| Formula | Symmetry | Case | Method | Result | observed |
|---|---|---|---|---|---|
| α-Li₂O | - | on the r2SCAN structure | PBE0 | calculated energy gap 7.39 eV | band gap 8.0 eV |
| hexagonal CaInSn | P6₃/mmc | - | r²SCAN | ρλ product along the least favorable axis 105 ×10⁻¹⁶ Ω m² | - |
| tetragonal Sc₄TiCo₅ | P4/mmm | - | r²SCAN | ħω_p (intraband, unscreened) 4.12 eV; smallest eigenvalue of the unscreened plasma frequency tensor 3.72 eV; energy of the lowest-lying plasmon 14.05 eV; total solar absorptance of an opaque surface 49 %; light transmittance τ_v of a 10 nm layer 22 %; bandwidth of hyperbolic dispersion 0.00 eV | - |
| hexagonal La₄MnOSe₆ | P6₃mc | at 300 K | r²SCAN | phononic part of the thermal conductivity for heat flow along the crystallographic a axis 0.53 W/mK; κ_lat (b axis) 0.53 W/mK; κ_L,c 0.63 W/mK | - |
| Bi₂GeTe₄(0001) (R-3m)/ZnS(110) (F-43m) heterostructure | - | - | r²SCAN+rVV10 with HSE06 band edges | barrier height for holes going from Bi₂GeTe₄ to ZnS 1.29 eV; barrier height for electrons going from ZnS to Bi₂GeTe₄ -1.77 eV | - |
| CsPbBr₃(010) (Pnma) covered by SrMg₂As₂(0001) (P-3m1) | - | - | r²SCAN+rVV10 | work of separation per unit area 0.779 J/m^2; minimum distance across the interface d_min 2.61 angstrom; dipole potential step across the interface -0.960 eV | - |
| rhombohedral La₃YZr₄O₁₄ | R-3m | electron carriers | r²SCAN+SOC | maximum PF/τ at 300 K 3.5 ×10¹⁰ W/(m K² s); maximum PF/τ at 600 K 7.9 ×10¹⁰ W/(m K² s); maximum PF/τ at 900 K 10 ×10¹⁰ W/(m K² s) | - |
| tetragonal SrMgPdSi₂ | I-4m2 | - | r²SCAN | DOS at E_F 0.30 per eV per atom | - |